* Al$_2$Ga$_2$SiO$_8$ (space group C2/m, monoclinic): r²SCAN static k value 9.1
* wolframite-type zinc tungstate, uniaxially strained by +2.4% along [001]: r²SCAN static k value 19.1; vs lab value: unstrained ZnWO4 (P2/c): static permittivity = 15 (microwave permittivity)
* NaCdBr$_3$ (space group R$\bar{3}$, rhombohedral): PBEsol static k value 8.1
* Sb$_4$BO$_6$(BO$_3$) (space group P2$_1$, monoclinic): HSEsol static k value 12.5